Computed values

Calculations on TbVO4 (I41/amd) with DFT (r2SCAN) yield a formation enthalpy of -3.31 eV per atom.
With DFT (r2SCAN), we obtain for MnSn2 (I4/mcm) a formation enthalpy of 0.01 eV per atom. Experiment gives it a formation enthalpy of -27.4 kJ/mol (tetragonal, 298 K).
With PET-OMATPES (a learned potential that was trained on r2SCAN), at its own relaxed structure and not DFT's, we obtain for zabuyelite (Li2CO3) (C2/c) a formation enthalpy of -2.01 eV per atom. When it is measured, the formation enthalpy is -1200 kJ/mol (thermochemical compilation).
With DFT (r2SCAN), we obtain for KCaCuF6 (Imma) a formation enthalpy of -2.86 eV per atom.
With DFT (r2SCAN), we obtain for CaCu₄Zn₈ (I4/mmm) a formation enthalpy of -0.18 eV per atom.
Calculations on PSeCl (C2/m) with r2SCAN+rVV10 yield a formation enthalpy of -0.37 eV per atom.
With PBE0, we obtain for alpha-TeO₂ (P4₁2₁2) a formation enthalpy of -0.94 eV per atom. Experiment gives TeO2 (P41212) a formation enthalpy of -77.58 kcal/mol, or -1.121 eV/atom (291 K).
Calculations on IrS2 (Pnma) with DFT (r2SCAN) yield a formation enthalpy of -0.52 eV per atom. Experiment gives it a formation enthalpy of -138 kJ/mol.
Calculations on CaPdGa (P6̄2m) with DFT (r2SCAN) yield a formation enthalpy of -0.72 eV per atom.
Calculations on CaYIr₂Ga (Imm2) with hybrid DFT (HSE06) yield a formation enthalpy of -0.79 eV per atom.
With rev-vdW-DF2, we obtain for Li2BiSbS2Cl4 (Amm2) a formation enthalpy of -1.20 eV per atom.
With DFT (LDA), we obtain for V₂Al (Cmcm) a formation enthalpy of -0.16 eV per atom.
Calculations on Mg₃Cd₅S₈ (R3m) with DFT (r2SCAN) yield a formation enthalpy of -1.11 eV per atom.
Calculations on CoRh₃Ga₄ (P4/mmm) with DFT (r2SCAN) yield a formation enthalpy of -0.59 eV per atom.
With DFT (r2SCAN), we obtain for BiRhTe (P2₁3) a formation enthalpy of -0.42 eV per atom.
Calculations on LiEuYS₃ (C2/m) with DFT (r2SCAN) yield a formation enthalpy of -2.23 eV per atom.